DFT results

* Fe2Ga3Ge (space group Fd-3m, No. 227): DFT (r2SCAN) theoretical direct gap Eg^dir 0.19 eV
* BaReF8 (space group P4/nmm, No. 129): hybrid DFT (HSE06) theoretical direct gap Eg^dir 3.32 eV
* W2MoTe2Se4 (space group P-6m2): r2SCAN+rVV10 theoretical direct gap Eg^dir 0.94 eV, theoretical electronic band gap Eg with SOC included 0.81 eV
* Rb2PtCl4F2 (space group I4/mmm, No. 139): hybrid DFT (HSE06) theoretical direct gap Eg^dir 3.22 eV, theoretical electronic band gap Eg with SOC included 3.14 eV, theoretical direct gap Eg,dir with spin-orbit coupling included 3.14 eV
* EuHI (space group P4/nmm, No. 129): hybrid DFT (HSE06) theoretical direct gap Eg^dir 2.58 eV, theoretical electronic band gap Eg with SOC included 2.36 eV
* Cr2GeO4F2 (space group Pnma, No. 62): hybrid DFT (HSE06) theoretical direct gap Eg^dir 5.12 eV
* Mn2GaCr3Se8 (space group R-3m): hybrid DFT (HSE06) theoretical direct gap Eg^dir 1.06 eV
* BaSr2AlO4F (space group I4/mcm, No. 140): hybrid DFT (HSE06) theoretical direct gap Eg^dir 6.21 eV, theoretical electronic band gap Eg with SOC included 6.12 eV
* CsTlThCl6 (space group P-31c, No. 163): hybrid DFT (HSE06) theoretical direct gap Eg^dir 4.92 eV, theoretical electronic band gap Eg with SOC included 4.73 eV, theoretical direct gap Eg,dir with spin-orbit coupling included 4.73 eV
* Cs2ZrSe3 (space group Cmcm, No. 63): hybrid DFT (HSE06) theoretical direct gap Eg^dir 2.14 eV, theoretical electronic band gap Eg with SOC included 2.12 eV
* Ca2PCl (space group C2/c, No. 15): hybrid DFT (HSE06) theoretical direct gap Eg^dir 2.19 eV, theoretical electronic band gap Eg with SOC included 2.19 eV
* Rb3LiCo2F9 (space group P-1, No. 2): hybrid DFT (HSE06) theoretical direct gap Eg^dir 0.32 eV
* BeB2C2 (space group Pmmn, No. 59): hybrid DFT (HSE06) theoretical direct gap Eg^dir 1.67 eV, theoretical electronic band gap Eg with SOC included 1.09 eV
* C18H16N14O2Zn (space group P-1, No. 2): r2SCAN+rVV10 theoretical direct gap Eg^dir 3.29 eV
* Rb2CuCdF6 (space group P4/mmm): hybrid DFT (HSE06) theoretical direct gap Eg^dir 3.89 eV
* UGeO4 (space group I41/amd, No. 141): hybrid DFT (HSE06) theoretical direct gap Eg^dir 3.07 eV
* delafossite AgInO2 (space group R-3m, No. 166): hybrid DFT (HSE06) theoretical direct gap Eg^dir 2.56 eV [measured: smallest direct gap 3.0 eV (3-layer polytype, powder, diffuse reflectance)]
* Cu2(OH)3Cl (space group P21/c, No. 14): hybrid DFT (HSE06) theoretical direct gap Eg^dir 3.87 eV
* Ba2GaSe4 (space group P21/c, No. 14): r2SCAN0 theoretical direct gap Eg^dir 2.89 eV [measured: band gap 1.63 eV (UV/vis/NIR diffuse reflectance)]
* BaAgNbS4 (space group P21/m, No. 11): r2SCAN+rVV10 theoretical direct gap Eg^dir 2.15 eV
* C13H13ClCuN2O3 (space group P-1, No. 2): r2SCAN+rVV10 theoretical direct gap Eg^dir 1.87 eV
* Ca2Gd2NiMnO8 (space group Cm, No. 8): hybrid DFT (HSE06) theoretical direct gap Eg^dir 2.79 eV
* AlGeSe3 (space group P-31m, No. 162): hybrid DFT (HSE06) theoretical direct gap Eg^dir 2.52 eV, theoretical electronic band gap Eg with SOC included 2.08 eV
* KCe2Br7 (space group Cmmm, No. 65): hybrid DFT (HSE06) theoretical direct gap Eg^dir 4.39 eV